First-principles data

* InCdPdCe [F-43m]: PBE highest magnetic moment on any atom 0.68 Bohr magnetons, spontaneous magnetization 0.00 T, abs(P(EF)) 0.0 %, energy of the lowest non-ferromagnetic order relative to the ferromagnetic state -23 meV per magnetic atom
* ZnRh2Fe [Fm-3m]: r²SCAN highest magnetic moment on any atom 3.38 Bohr magnetons, spontaneous magnetization 0.97 T, abs(P(EF)) 18 %, energy of the lowest non-ferromagnetic order relative to the ferromagnetic state 67.8 meV per magnetic atom
* GaFe3S6 [P1]: r2SCAN+rVV10 highest magnetic moment on any atom 3.48 Bohr magnetons, spontaneous magnetization 0.00 T, energy of the lowest non-ferromagnetic order relative to the ferromagnetic state -425 meV per magnetic atom
* Rh3VGe4 [Pm]: r²SCAN highest magnetic moment on any atom 1.94 Bohr magnetons, spontaneous magnetization 0.00 T, abs(P(EF)) 0.0 %, energy of the lowest non-ferromagnetic order relative to the ferromagnetic state -75 meV per magnetic atom
* Rb9Cr2P4H5 [C2/m]: r2SCAN+rVV10 highest magnetic moment on any atom 1.79 Bohr magnetons, spontaneous magnetization 0.00 T
* YZrGe [I4/mmm]: r2SCAN+rVV10 highest magnetic moment on any atom 0.18 Bohr magnetons, spontaneous magnetization 0.11 T, abs(P(EF)) 8 %, energy of the lowest non-ferromagnetic order relative to the ferromagnetic state 6 meV per magnetic atom
* NiBa2AsO6 [R-3m]: r2SCAN+U highest magnetic moment on any atom 1.74 Bohr magnetons, spontaneous magnetization 0.00 T, energy of the lowest non-ferromagnetic order relative to the ferromagnetic state -7.6 meV per magnetic atom
* K2Cr3Mo3Se6 [P-6]: r²SCAN highest magnetic moment on any atom 1.35 Bohr magnetons, spontaneous magnetization 0.00 T, energy of the lowest non-ferromagnetic order relative to the ferromagnetic state -5 meV per magnetic atom
* Co4C [Pm-3m]: r²SCAN highest magnetic moment on any atom 2.22 Bohr magnetons, spontaneous magnetization 1.56 T, energy of the lowest non-ferromagnetic order relative to the ferromagnetic state 27.7 meV per magnetic atom
* UPS [P4/nmm]: r²SCAN (remark: the magnetic order is undecided) highest magnetic moment on any atom 2.24 Bohr magnetons, spontaneous magnetization 0.50 T, abs(P(EF)) 65 %, energy of the lowest non-ferromagnetic order relative to the ferromagnetic state 1 meV per magnetic atom [lab value: ordered moment = 1.6 μB (ZrSiS type, for U), saturation moment per atom = 0.3467 μB (5 K, spontaneous moment from easy-axis magnetisation)]
* SnScY [Pnma]: r²SCAN highest magnetic moment on any atom 0.62 Bohr magnetons, spontaneous magnetization 0.27 T, abs(P(EF)) 5 %, energy of the lowest non-ferromagnetic order relative to the ferromagnetic state 34.2 meV per magnetic atom
* CoFeO4H2 [P21/c]: r2SCAN+U highest magnetic moment on any atom 3.95 Bohr magnetons, spontaneous magnetization 0.00 T, energy of the lowest non-ferromagnetic order relative to the ferromagnetic state -105 meV per magnetic atom
* NaNpO2(CO3) [Pmn21]: r²SCAN (remark: the magnetic order is undecided) highest magnetic moment on any atom 1.56 Bohr magnetons, spontaneous magnetization 0.21 T, energy of the lowest non-ferromagnetic order relative to the ferromagnetic state 0.0 meV per magnetic atom
* Rh2RuCaB2 [Cmmm]: r²SCAN highest magnetic moment on any atom 0.27 Bohr magnetons, spontaneous magnetization 0.00 T, abs(P(EF)) 0.0 %, energy of the lowest non-ferromagnetic order relative to the ferromagnetic state -4 meV per magnetic atom
* TaCuSr2O6 [I4/m]: r²SCAN highest magnetic moment on any atom 1.03 Bohr magnetons, spontaneous magnetization 0.00 T, energy of the lowest non-ferromagnetic order relative to the ferromagnetic state -97 meV per magnetic atom
* LaMn2Si2 [I4/mmm]: PBE highest magnetic moment on any atom 1.88 Bohr magnetons, spontaneous magnetization 0.00 T, abs(P(EF)) 0.0 %, energy of the lowest non-ferromagnetic order relative to the ferromagnetic state -7 meV per magnetic atom [lab value: ordered moment = 2.4 μB (for Mn, 2 K, neutron diffraction), saturation moment per atom = 0.616 μB (ThCr2Si2 type, powder, 4.2 K, at 20 kOe, Faraday method)]